DFT (r2SCAN) gives Hf2NiPt in Pmma a cell volume per atom of 17.4 Å3/atom. revPBE predicts that ordered Mg0.5Hg0.5S in P-4m2 (uniaxial strain ∥ [001]: -3%) has an average electron effective mass of 0.17 m_e. r²SCAN+rVV10 gives silver(II) oxide in C2/m an enthalpy of formation of -0.17 eV atom⁻¹. When AgO (P21/c) is measured, the formation enthalpy is -3 kcal/mol, or -0.065 eV/atom (298 K). DFT (r2SCAN) gives NbCu4Cd in F-43m an enthalpy of formation of 0.11 eV atom⁻¹. DFT-PBEsol predicts that Tb2TiN2S2 in Cmce has a crystal density of 6.94 g/cc. r²SCAN+U predicts that AgNiOsO4 in P2/m has a crystal density of 7.11 g/cc. DFT-PBEsol gives an Y dopant on a Ca site (next to 4 Pb and 8 Sn) in Ca2Pb3Sn3 in P-4m2 (25% Y substitution) (remark: doubtful) a DOS within ~0.4 eV of E_F of 0.458 states/eV per atom. MACE-MPA-0 (machine-learned potential) gives RhNiAg2 in P4/mmm a wavenumber of the lowest-lying optical phonon at the Brillouin zone centre (negative if imaginary) of 89.02 cm-1. DFT-PBEsol gives D022-TiGa3 in I4/mmm (at the lattice parameters of TiAl3) a DOS within ~0.2 eV of E_F of 0.405 states/eV per atom and an average v_F of 4.999 10⁵ m/s. DFT-PBE gives lead iodide in P42/mnm a mean high-frequency relative permittivity of 6.256 and a n_∞ (orientational average) of 2.501. In experiments on PbI2 (P-3m1), the electronic permittivity is 7.2 (single crystal, in the basal plane, 300 K, spectroscopic ellipsometry) and the refractive index is 2.7. HSE06 with spin-orbit coupling predicts that Na3AlAs2 in Ibam has a minimum direct gap minus fundamental gap from HSE06 with spin-orbit coupling of 0.06 eV and a HSE06 band gap reduction due to spin-orbit coupling of 0.00 eV. DFT (r2SCAN) gives ordered GeAs0.75P1.25 in Cm an average electron effective mass of 0.69 m_e.